DFT results

When a tellurium vacancy (VTe) in monoclinic Cu2CdSnTe3S (Cm, No. 8) (site 2a at 0.61 0 0.19, in the growth that favours it most) is calculated with r2SCAN+rVV10 with HSE06 band edges (remark: further charges may be stable), the formation energy with the Fermi level at midgap is 1.35 eV. When cubic Mg7ZnSn4 (P-43m, No. 215) (on the lattice of Mg7ZnGe4) is calculated with SevenNet-0 (machine-learned potential), the frequency of the lowest Γ-point optical mode (negative values denote imaginary frequencies) is 51.11 cm^-1. We ran HSE06 on Cd2CoNpO6 (P21/c) and found that its largest magnitude of the magnetisation integrated over one Co-centred atomic sphere is 2.59 Bohr magnetons and its largest magnitude of the magnetisation integrated over one Np-centred atomic sphere is 1.15 Bohr magnetons. When CuAl2-type Ta2Ni (I4/mcm) (-2% biaxial strain in the (100) plane) is calculated with SevenNet-l3i5 (machine-learned potential), the strain energy is 8.226 meV per atom and the average in-plane normal stress (+ tensile, − compressive) is -4.336 GPa. We ran r2SCAN with HSE06 band edges on beryllium on the boron site (BeB) in tetragonal Cu2GaBS4 (I-4, No. 82) (in the growth that favours it most) and found that its formation energy at the VBM for charge state 0 is 1.01 eV and its formation energy at the VBM for charge state -1 is 1.10 eV. We ran r2SCAN+rVV10 on tetragonal Ba2Pt4SnBi3 (P-4m2, No. 115) and found that its ε′(633 nm) is -4.7 and its imaginary part of the dielectric function at 633 nm is 16. We ran r2SCAN+U+rVV10 on CsWCl6 (C2/c) and found that its calculated E_g (direct) is 1.36 eV and its calculated E_gap with SO coupling is 1.27 eV. We ran r2SCAN+rVV10 on CuFe2GeC2O4F12 (P-1) and found that its enthalpy of formation is -2.2 eV per atom. We ran r2SCAN+U on monoclinic MoSi2O6 (C2/c, No. 15) and found that its enthalpy of formation is -2.7 eV per atom. When tetragonal GdCoSi3 (I4mm, No. 107) is calculated with PBEsol, the cell volume per atom is 15 Å3/atom. We ran r2SCAN on tetragonal Pt5GaSn (P4/mmm, No. 123) and found that its L* is 82, its a* (CIELAB colour) is 2, its colour coordinate b* is 2 and its CIELAB chroma C* is 2. We ran r2SCAN on hexagonal EuCo2Al9 (P6/mmm, No. 191) and found that its ⟨ε_2^inter⟩ (800–2500 nm) is 22. When β-Nb2N is calculated with HSE06, the cell volume per atom is 13 Å3/atom. We ran r2SCAN on tetragonal Cu2MgTiS4 (I-4, No. 82) and found that its enthalpy of formation is -1.1 eV per atom. When delta-WN (P-6m2, No. 187) (+3% uniaxial strain along [0001]) is calculated with HSE06, the cell volume per atom is 10 Å3/atom. Measurements on unstrained WN (P-6m2) find a volume of 10.23 Å³/atom (diffraction). We ran HSE06 on monoclinic LaAl3O6 (C2/c, No. 15) and found that its high-frequency dielectric constant ε_∞ is 2.97, its n is 1.72, its birefringence magnitude is 0.068, its optical reflectivity at photon energies below E_g is 0.070 and its electronic polarizability volume is 12.3 Å³ per formula unit. We ran BEEF-vdW on monoclinic KBaB5O9 (P21/c, No. 14) and found that its unit-cell edge length a is 6.767 Å, its length of lattice vector b is 14.767 Å, its lattice constant c is 8.592 Å and its β angle is 104.65 degrees. When hexagonal K3Se2S (P-62m, No. 189) is calculated with r2SCAN+rVV10 shifted to the HSE06 gap, the ordinary refractive index at 589 nm is 1.80 and the refractive index along the c axis at 589 nm is 2.24. We ran r2SCAN+rVV10 on monoclinic Rb3BS3 (P21/c, No. 14) and found that its specific heat c_v at 298 K is 0.422 J/(g K). When AlMoO(PO4)2 (P4/ncc) is calculated with r2SCAN+U and HSE06, the highest polar LO phonon frequency is 1242 cm^-1. We ran r2SCAN+rVV10 on hexagonal WSe2 (P-6m2, No. 187) (at 300 K) and found that its cubic force at classical thermal amplitudes (% of harmonic) is 13, its four-phonon share of heat-carrying phonon scattering in per cent is 2 and its wave-like tunneling share of κ_L in percent is 0.00. We ran r2SCAN on a neutral Au vacancy (site 2 of 4) in Au7CuSn8 (P-3m1) (48-atom cell, from the pure elements) and found that its E_form is 0.8 eV. When an interstitial hydrogen atom (H(i)) in monoclinic Zn4V2O9 (P21, No. 4) is calculated with r2SCAN with HSE06 band edges, the charge-state transition level (1+/0) referenced to the VBM is 3.01 eV and the charge-state transition level (1+/0) under the CBM is 0.98 eV. When tetragonal Bi2OS2 (P4/nmm, No. 129) is calculated with HSE06 with spin-orbit coupling, the calculated band gap is 0.7 eV. In experiments on it, the optical gap is 0.99 eV (from a Tauc plot that assumes a direct transition, at an unstated temperature, by diffuse reflectance, on a powder). When orthorhombic LuCoGe (Pnma, No. 62) is calculated with r2SCAN, the absolute value of the nuclear quadrupole coupling constant of cobalt is 60.2 MHz, the highest nuclear quadrupole resonance frequency of cobalt is 12.2 MHz, the electric field gradient V_zz at Ge is -4.14 ×10²¹ V/m², the (V_xx − V_yy)/V_zz at the Ge site is 0.69, the absolute value of the nuclear quadrupole coupling constant of germanium is 19.6 MHz and the highest nuclear quadrupole resonance frequency of germanium is 3.14 MHz. When orthorhombic Na2Pb2(CO3)3 (Amm2, No. 38) is calculated with r2SCAN, the electron m* (∥ a) is 0.47 m_e, the electron effective mass along the b axis is 0.81 m_e and the c-axis electron effective mass is 0.90 m_e. When PuOs3B2 (P6/mmm) is calculated with r2SCAN, the mean Bader basin volume V_Bader of Pu is 17.6 Å³, the mean Bader basin volume V_Bader of Os is 16.0 Å³ and the mean Bader basin volume V_Bader of B is 7.1 Å³. When trigonal Cu2ScGaO4 (P-3m1, No. 164) is calculated with r2SCAN+U, the ρ_calc is 5.36 g/cm³ and the signed distance to the hull of all other phases (positive above) is 33 meV per atom. We ran r2SCAN on tetragonal Hf2WGa2 (P4/mbm, No. 127) and found that its number of electrons in occupied 4p states per Ga atom is 2.4 and its centroid of the occupied Ga 4p PDOS (E_F = 0) is -2.66 eV. When negative charge carriers (e⁻) in trigonal ZnRe2O8 (P-3m1, No. 164) is calculated with HSE06 + SOC, the Seebeck coefficient at 300 K and a carrier concentration of 1e+18 cm⁻³ is -755 μV K⁻¹, the Seebeck coefficient at 300 K and a carrier concentration of 1e+19 cm⁻³ is -557 μV K⁻¹, the Seebeck coefficient at 300 K and a carrier concentration of 1e+20 cm⁻³ is -359 μV K⁻¹ and the Seebeck coefficient at 300 K and a carrier concentration of 1e+21 cm⁻³ is -164 μV K⁻¹. When tetragonal K2FeP2O7 (P-421m, No. 113) is calculated with r2SCAN+U, the elastic stiffness C11 is 106 GPa, the elastic stiffness C12 is 50.4 GPa, the elastic stiffness C13 is 28.7 GPa, the elastic stiffness C33 is 60.5 GPa, the elastic stiffness C44 is 20.8 GPa and the elastic stiffness C66 is 31.9 GPa. We ran r2SCAN shifted to the HSE06 gap on monoclinic RbPbAsO4 (P21/m, No. 11) and found that its threshold energy for direct absorption of 1 per micrometer is 4.65 eV, its calculated E_onset − E_g is 0.00 eV, its threshold energy for direct absorption of 10 per micrometer is 5.23 eV, its optical absorption coefficient for vertical transitions at a wavelength of 589 nm is 0.00 per μm and its ideal solar cell efficiency for a 0.5 μm thick absorber with direct absorption only is 0.0 %.